DFT results

We ran r2SCAN+rVV10 on tetragonal CuC₈H₁₆S₄I in I4 and found that its magnitude of e²qQ/h at the S site is 37.5 MHz, its highest NQR transition frequency for S is 20.2 MHz, its main component Vzz of the EFG tensor at I is 25.3 ×10²¹ V/m², its EFG asymmetry parameter η at the I site is 0.00, its magnitude of e²qQ/h at the I site is 421 MHz and its highest NQR transition frequency for I is 126 MHz.
We ran DFT (r2SCAN) on monoclinic CoLaGeSi in P2₁/m and found that its n(La 5d) per atom summed over filled states is 2.3, its normalized first moment of the occupied La 5d projected density of states about EF is -2.74 eV, its n(La 4f) per atom summed over filled states is 0.2, its normalized first moment of the occupied La 4f projected density of states about EF is -1.83 eV, its n(Co 3d) per atom summed over filled states is 8.0 and its normalized first moment of the occupied Co 3d projected density of states about EF is -1.95 eV.
We ran PBEsol+SOC on CuAl2-type NiTa₂ in I4/mcm and found that its maximum phonon energy is 43 meV.
We ran rMS-RPBEl on trigonal ZrSc₂N₃ in P3̄m1 and found that its near-Fermi-level density of states (DOS, window half-width ≈ 0.2 eV) is 0.167 states/eV per atom.
When tetragonal Ga₃K in I4̄m2 is calculated with DFT (r2SCAN), the maximum phonon frequency is 286 cm⁻¹, the highest long-wavelength LO phonon frequency ωLO is 285 cm⁻¹, the mean phonon frequency is 130 cm⁻¹, the Debye temperature from the first moment of the phonon density of states is 249 K, the largest gap in the vibrational density of states (VDOS) is 26 cm⁻¹ and the E_ZPE is 24.1 meV per atom.
We ran PET-OMAD-S (machine-learned potential) on triclinic GaSbSSe₃ in P1 and found that its lowest optical phonon frequency at Γ (imaginary shown as negative) is 32.37 cm⁻¹.
We ran r2SCAN+SOC on mobile electrons in orthorhombic AlPS₄ in P222 and found that its thermopower at room temperature for a doping level of 1e+18 cm⁻³ is -664 μV K⁻¹, its thermopower at room temperature for a doping level of 1e+19 cm⁻³ is -466 μV K⁻¹, its thermopower at room temperature for a doping level of 1e+20 cm⁻³ is -272 μV K⁻¹ and its thermopower at room temperature for a doping level of 1e+21 cm⁻³ is -96 μV K⁻¹.
We ran DFT (r2SCAN) on triclinic Sn₂Ga₃In₂ in P1̄ and found that its ħω_p is 5.88 eV, its root-mean-square Fermi velocity is 9.66 ×10⁵ m/s, its ρ0λ product is 14.9 ×10⁻¹⁶ Ω m², its minimum plasma frequency is 4.67 eV, its largest principal plasma frequency is 7.35 eV and its electrical resistivity times electron mean free path (ρ·λ) for transport along the best axis is 10.4 ×10⁻¹⁶ Ω m².
When monoclinic Li₄SeO₅ in C2/c (temp. 300 K) is calculated with DFT (r2SCAN), the 100 × F_cubic/F_harmonic at classical thermal displacements is 16, the percentage contribution of four-phonon processes to the scattering of heat-carrying phonons is 7 and the percentage contribution of tunneling to thermal conductivity is 6.
We ran hybrid DFT (HSE06) on triclinic Ti₄Y₃CaO₁₂ in P1 and found that its magnitude of the largest Ti magnetic moment within atomic spheres is 0.66 Bohr magnetons.
We ran r2SCAN+rVV10 on monoclinic PdS₂O₈ in C2/m (temp. 600 K) and found that its phonon frequency below which 50% of the heat is carried for a grain size of 100 nm is 81 cm⁻¹.
We ran r2SCAN+rVV10 with HSE06 band edges on Se vacancy in PdSe2 in P21/c and found that its no-phonon line energy for hole trapping by the defect in charge state -1 is 0.74 eV, its E_rel (h⁺ capture at q = -1) is 0.05 eV, its Eem (radiative h⁺ capture, initial charge -1) is 0.69 eV and its emission linewidth at room temperature for hole capture by the -1 charge state is 0.12 eV.
When orthorhombic Co₂Rh₂RuAg in Pmm2 (1/1 SL) is calculated with TM, the near-Fermi-level density of states (DOS, window half-width ≈ 0.4 eV) is 1.228 states/eV per atom, the spin polarization around the Fermi energy is -25.69 % and the maximum local spin moment is 1.911 Bohr magnetons.
We ran hybrid DFT (HSE06) on tetragonal In₂Ba₃O₅Se in P4/mmm and found that its length of lattice vector a is 4.211 Å, its unit cell dimension c is 11.73 Å, its ρ is 6.391 g/cm^3 and its mean nearest-neighbor separation is 2.416 Å.
We ran DFT (r2SCAN) on AgBi2InS5 in C2/m and found that its net magnetization is 0.00 μ_B/atom.
When the tetragonal Ta (100) surface in P4̄2₁m (terminated by Ta over 2 Ta) is calculated with DFT (r2SCAN), the change in distance of the outermost Ta atoms from the slab midplane on relaxation is -0.14 Å.
We ran DFT (r2SCAN) on tetragonal InRuCa₂N in P4/mmm and found that its main component Vzz of the EFG tensor at N is -4.57 ×10²¹ V/m², its EFG asymmetry parameter η at the N site is 0.00, its magnitude of e²qQ/h at the N site is 2.26 MHz and its highest NQR transition frequency for N is 1.70 MHz.
When N substituting for S (N_S) in orthorhombic SnMg₂S₄ in Pnma (Wyckoff site 4c, atomic coordinates 0.41, 0.25, 0.3) is calculated with r2SCAN with HSE06 band edges, the number of unpaired electrons in the +3 charge state is 0.00, the number of unpaired electrons in the 0 charge state is 1 and the number of unpaired electrons in the -1 charge state is 0.00.
When orthorhombic ZrOS in Pnma is calculated with hybrid DFT (HSE06), the average volume per atom is 14.6 Å3/atom. In experiments on ZrOS (P213), the volume is 15.40 Å³/atom (diffraction).
When hexagonal ZrAl₂Er₂Ba₅O₁₃ in P6₃/mmc is calculated with r2SCAN shifted to the HSE06 gap, the long-wavelength limit of the optical refractive index n∞ is 1.86, the optical dielectric constant is 3.47, the refractive index at 589 nm is 1.90, the zero-frequency electronic birefringence Δn(0) is 0.032, the optical anisotropy Δn (589 nm) is 0.035 and the Abbe number (νd) is 38.
We ran hybrid DFT (HSE06) on orthorhombic Ga₂Sr₅As₆ in Pbam and found that its calculated energy gap is 0.55 eV.
We ran PBEsol+DMFT at 300 K with a fixed double counting on monoclinic Ti₆Ni₃La₄Ca₈N₁₈ in C2/m (double counting: fixed, bands: pbesol, kelvin: 300) and found that its minimum of the magnetic-ion character at the VBM and at the CBM (DMFT, 0 if gapless or if the gap is set by a wide band) is 0.00 %.
We ran DFT (r2SCAN) on the (10-11) surface of Ba3Ho4O9 in R32 (ending in O over O and Ba, from the bulk band edges) (remark: 4f levels left out) and found that its surface EA is 0.95 eV.
When a Mo-on-Hf antisite defect (Mo_Hf) in monoclinic Mo₂HfO₈ in C2/c is calculated with DD-RSH-CAM, the (2+/+) thermodynamic transition level above the valence band edge is 2.50 eV, the (2+/+) thermodynamic transition level below the conduction band edge is 3.05 eV, the (+/0) thermodynamic transition level above the valence band edge is 3.22 eV and the (+/0) thermodynamic transition level below the conduction band edge is 2.33 eV.
We ran DFT (r2SCAN) on monoclinic Hg₃PI₃ in Pm and found that its effective mass of electrons is 0.14 mₑ.
When monoclinic Am₃SbO₃ in C2/m is calculated with DFT (r2SCAN), the net magnetization is 2.63 μ_B/atom.
When monoclinic VNbO₄ in C2/m (temp. 300 K) is calculated with r2SCAN+U, the phonon thermal conductivity in the a direction inside one 100 nm grain is 6.4 W/(m K), the lattice thermal conductivity along the b axis within a single 100 nm grain is 12 W/(m K) and the κL along c in a single 100 nm grain is 6.3 W/(m K).
We ran DFT (r2SCAN) on SrTb2O4 in Pnma and found that its root mean square displacement (RMSD) of O along the crystallographic a axis at 298 K is 0.089 Å, its √⟨u_b²⟩ of O at 298 K is 0.075 Å and its root-mean-square displacement of oxygen along the c axis at 298 K is 0.082 Å.
We ran r2SCAN with HSE06's shift on amorphous Ge26Se69Te5 (remark: a learned potential made the glass; this method failed a lab check: Tauc gap, between like materials) and found that its calculated Tauc optical gap is 1.774 eV.
When tetragonal BiIn₂Au₂Sb in P4̄m2 (+3% biaxial (001) strain at constant perpendicular cell length) is calculated with DFT-PBEsol (remark: without LO-TO splitting), the top zone-centre optical mode is 118 cm⁻¹.
We ran r2SCAN+rVV10 on a randomly mixed alloy of Bi₈Te₄.₅Se₄.₅ in R3̄m and found that its formation energy from the elements is -0.30 eV atom⁻¹.
When triclinic C₂₄H₂₄MnN₆O₈S₂ in P1̄ is calculated with r2SCAN+rVV10, the energy above the convex hull is 235 meV per atom, the cohesive energy of the solid is 4.94 eV atom⁻¹ and the ρ is 1.80 g/cm^3.